{"formula": "AlSiP3", "sg": "Pnma", "case": "at 600 K", "xc": "r2SCAN", "lattice contribution to the thermal conductivity [W/(m·K)]": 5.3, "monoisotopic lattice thermal conductivity [W/(m·K)]": 5.4, "lattice contribution to the thermal conductivity with 100 nm grains [W/(m·K)]": 3.8, "lattice thermal diffusivity [mm²/s]": 2.4, "isochoric heat capacity per unit volume [MJ/(m³ K)]": 2.21, "heat-capacity-weighted anharmonic linewidth (% of frequency)": 1.8}
{"formula": "Ge2SiS4", "sg": "P2_1/c", "case": "(110) facet, terminated by GeS over S", "xc": "r2SCAN+rVV10", "surface energy [J m-2]": 0.2}
{"formula": "ScRh6GeP3", "sg": "P-6", "xc": "r2SCAN", "interband ε2 at 0.5 eV": 56, "interband ε2 at 0.75 eV": 33, "interband ε2 at 1 eV": 26, "interband ε2 at 1.25 eV": 27, "interband ε2 at 1.5 eV": 24, "interband ε2 at 2 eV": 22}
{"formula": "CaSe", "sg": "R3m", "xc": "r2SCAN+rVV10", "ab-plane effective electron mass [mₑ]": 0.48, "effective mass of electrons along the crystallographic c axis [mₑ]": 1.1}
{"formula": "Cu2Pt(NH3)2(CN)6", "sg": "P-3m1", "xc": "r2SCAN+rVV10", "m*_DOS (electrons) [mₑ]": 10, "effective conduction band density of states (300 K) [cm⁻³]": 8.4e+20, "energy separation between the two lowest conduction bands [eV]": 0.00, "hole effective mass mh* [mₑ]": 8.3, "hole density-of-states effective mass [mₑ]": 18, "valence-band effective DOS at 300 K [cm⁻³]": 1.8e+21}
{"formula": "Ni3AgAs3", "sg": "P2/m", "xc": "r2SCAN+rVV10", "atomic volume [Å³ per atom]": 15}
{"formula": "Na3NdSc2Te6", "sg": "C2/m", "case": "vacancy on the Te sublattice, 8j position, fractional coordinates 0.25, 0.18, 0.27, at the defect's most favourable allowed chemical potentials", "xc": "r2SCAN+rVV10 with HSE06 band edges", "remark": "further charges may be stable", "formation energy ΔEf with the Fermi level at the center of the bandgap [eV]": 0.59}
{"formula": "Sr2Ir4GeAs3", "sg": "P-4m2", "xc": "r2SCAN", "mean Bader atomic volume of strontium [Å3]": 16.7, "mean Bader atomic volume of iridium [Å3]": 21.7, "mean Bader atomic volume of germanium [Å3]": 14.7, "mean Bader atomic volume of arsenic [Å3]": 17.2}
{"formula": "Ba2MgF6", "sg": "I4/mmm", "xc": "HSE06", "computed E_gap [eV]": 9.0}
{"formula": "MgCu2SiS4", "sg": "Pmn21", "case": "+1.5% biaxial strain in the (001) plane", "xc": "PET-MAD-S 1.6 (machine-learned potential)", "atomic volume [Å³ per atom]": 19, "experiment": "unstrained MgCu2SiS4 (Pmn21): volume = 18.83 Å³/atom (293 K, diffraction)"}
{"formula": "BiAlIrO6", "sg": "P-31c", "xc": "r2SCAN", "u_rms of O along c at 298 K [Å]": 0.090, "O RMS displacement ⊥ c at 298 K [Å]": 0.078}
{"formula": "CuC2NH2Br", "sg": "P-1", "xc": "r2SCAN+rVV10", "mh at 2° to [100] [mₑ]": 1.7, "hole mass 12° off [111] [mₑ]": 4.7, "hole mass 8° off [01−1] [mₑ]": 27}
{"formula": "CaO2", "sg": "C2/c", "xc": "r2SCAN", "Vzz(Ca) [×10²¹ V/m²]": 0.86, "asymmetry parameter η of the Ca EFG tensor": 0.49, "Ca quadrupolar coupling constant CQ (absolute value) [MHz]": 0.852, "highest Ca NQR frequency [MHz]": 0.178, "Vzz(O) [×10²¹ V/m²]": 29.8, "asymmetry parameter η of the O EFG tensor": 0.08}
{"formula": "Ca3SbP", "sg": "Pmma", "xc": "r2SCAN+rVV10", "calcium 3d density of states at the Fermi energy per eV per calcium atom": 0.017, "antimony 5s density of states at the Fermi energy per eV per antimony atom": 0.001, "antimony 5p density of states at the Fermi energy per eV per antimony atom": 0.029, "phosphorus 3p density of states at the Fermi energy per eV per phosphorus atom": 0.011}
{"formula": "Rh2Ti4S9", "sg": "P-3c1", "xc": "r2SCAN", "computed E_gap [eV]": 0.0}
{"formula": "HfZrZn6", "sg": "P-6m2", "case": "(0001) facet, terminated by ZrZn3 over HfZn3", "xc": "r2SCAN", "work function φ [eV]": 3.8}
{"formula": "Ag2InGaSe4", "sg": "I-4", "case": "vacancy on the Ag sublattice, Wyckoff 2c, x = 0, y = 0.5, z = 0.25", "xc": "r2SCAN+rVV10 with HSE06 band edges", "(0/−) defect level above the top of the valence band [eV]": 0.05, "(0/−) defect level below the bottom of the conduction band [eV]": 1.13}
{"formula": "TiTa5W6", "sg": "Immm", "xc": "r2SCAN", "bulk modulus K [GPa]": 247}
{"formula": "Ta5Ru6In", "sg": "P2/m", "xc": "r2SCAN", "atomic volume [Å³ per atom]": 16}
{"formula": "Na3Sr3GaP4", "sg": "P63mc", "case": "at 300 K", "xc": "r2SCAN+rVV10", "third-order anharmonic force in classically sampled thermal configurations as a percent of the harmonic force": 20, "percentage of the inverse lifetime of heat-carrying phonons due to four-phonon collisions": 6, "coherence contribution to lattice thermal conductivity in percent": 16}
{"formula": "vertical LaOCl/SbI3 heterostructure of monolayers", "xc": "r2SCAN+rVV10", "binding energy per unit area [meV/Å²]": 9.42, "separation between the two sheets [Å]": 3.51, "dipole-induced potential step at the interface [eV]": -0.0260}
{"formula": "NdOCl", "sg": "P4/nmm", "case": "Se on Cl's site", "xc": "r2SCAN with HSE06 band edges", "number of unpaired spins in charge state +3": 0.00, "number of unpaired spins in charge state +1": 0.00, "number of unpaired spins in charge state 0": 1, "number of unpaired spins in charge state -1": 0.00}
{"formula": "La2Pd4Ga3Sn", "sg": "P-4m2", "xc": "r2SCAN", "average QTAIM charge of La [e]": 1.61, "average QTAIM charge of Pd [e]": -0.95, "average QTAIM charge of Ga [e]": 0.16, "average QTAIM charge of Sn [e]": 0.12}
{"formula": "Th2ScNi2", "sg": "P4/mbm", "xc": "r2SCAN", "thorium 6d density of states at the Fermi energy per eV per thorium atom": 0.80, "thorium 5f density of states at the Fermi energy per eV per thorium atom": 0.27, "scandium 3d density of states at the Fermi energy per eV per scandium atom": 0.62, "nickel 3d density of states at the Fermi energy per eV per nickel atom": 0.24}